Computed values

Q: What does PBEsol give for NaAgS [Cmme]?
A: The bulk modulus is 30 GPa.

Q: What does r²SCAN give for RbKZnTe [F-43m]?
A: The bulk modulus is 15 GPa.

Task: estimate the r²SCAN result for Sc2TeSe [R-3m].
Answer: bulk modulus 76 GPa

Q: What does HSE06 give for Sc2O3 [P63/mmc] (on the lattice of Ga2O3)?
A: The bulk modulus is 351 GPa.
In experiments on unstrained Sc2O3 (Ia-3), the bulk modulus is 154 GPa.

Q: What does SevenNet-0 (machine-learned potential) give for Rb3OI [Pm-3m]?
A: The bulk modulus is 13 GPa.

Task: estimate the r2SCAN+U result for Mn4B2S6O25 [P-3].
Answer: bulk modulus 56 GPa

Task: estimate the r²SCAN result for SrCaRu2Si2 [P4mm].
Answer: bulk modulus 54 GPa

Task: estimate the r²SCAN result for YCoAl [Pnma].
Answer: bulk modulus 82 GPa

Q: What does r2SCAN+rVV10 give for BaTiS3 [P21/m]?
A: The bulk modulus is 40 GPa.
When BaTiS3 (P63/mmc) is measured, the bulk modulus is 55.4 GPa (powder, synchrotron XRD in a diamond anvil cell).

Task: estimate the r²SCAN result for Nb2VN3 [P-6m2].
Answer: bulk modulus 306 GPa

Q: What does PBEsol give for RuGa2 [P4/mmm]?
A: The bulk modulus is 146 GPa.

Task: estimate the r2SCAN+rVV10 result for ZnB2Se4 [Pban].
Answer: bulk modulus 20 GPa

Task: estimate the r2SCAN+U result for BaEuFe2O5 [P4/mmm].
Answer: bulk modulus 141 GPa

Task: estimate the HSE06 result for VTa2N3 [R32].
Answer: bulk modulus 369 GPa

Q: What does r2SCAN+rVV10 give for Ba4Sn9Bi3 [R3m]?
A: The bulk modulus is 34 GPa.

Q: What does PBE0 give for Rb2CdCl2Br2 [I4/mmm]?
A: The bulk modulus is 18 GPa.

Task: estimate the MACE-MPA-0 (machine-learned potential) result for Ga7N3As4 [R3m].
Answer: bulk modulus 80 GPa

Q: What does r²SCAN give for ScGaN2 [Pmc21]?
A: The bulk modulus is 161 GPa.

Q: What does r²SCAN give for Ag2InAlTe4 [P2221]?
A: The bulk modulus is 44 GPa.

Q: What does r²SCAN give for Y3RhPd2InSn2 [Amm2]?
A: The bulk modulus is 104 GPa.

Task: estimate the RPBE, Reuss's bound, as under hydrostatic pressure result for BaV2O6·H2O [P212121] (remark: it relaxed far from the starting structure).
Answer: bulk modulus 12 GPa

Task: estimate the r2SCAN+rVV10 result for ZnMnTe2 [P-4m2].
Answer: bulk modulus 47 GPa

Task: estimate the r²SCAN result for Mg3Rh4Al [P4/mmm].
Answer: bulk modulus 145 GPa

Q: What does r²SCAN give for Ba2PdCuSn4 [Amm2]?
A: The bulk modulus is 54 GPa.

Task: estimate the r²SCAN result for Sr3Al2F12 [Ia-3d].
Answer: bulk modulus 54 GPa

Q: What does r²SCAN give for KCaWReO8 [I41/a]?
A: The bulk modulus is 42 GPa.

Q: What does r²SCAN give for Ni2AsTe [P-6m2]?
A: The bulk modulus is 123 GPa.

Q: What does r²SCAN give for Sr2Ag4ZnGa3 [P-4m2]?
A: The bulk modulus is 61 GPa.

Task: estimate the r²SCAN result for La2PdZn [P21/m].
Answer: bulk modulus 49 GPa

Task: estimate the r²SCAN result for Sc2AgIn3 [Pmm2].
Answer: bulk modulus 76 GPa

Task: estimate the r²SCAN result for KLu2CuS4 [Cmcm].
Answer: bulk modulus 61 GPa

Q: What does r²SCAN give for VMn2NiAs2 [Pmc21]?
A: The bulk modulus is 104 GPa.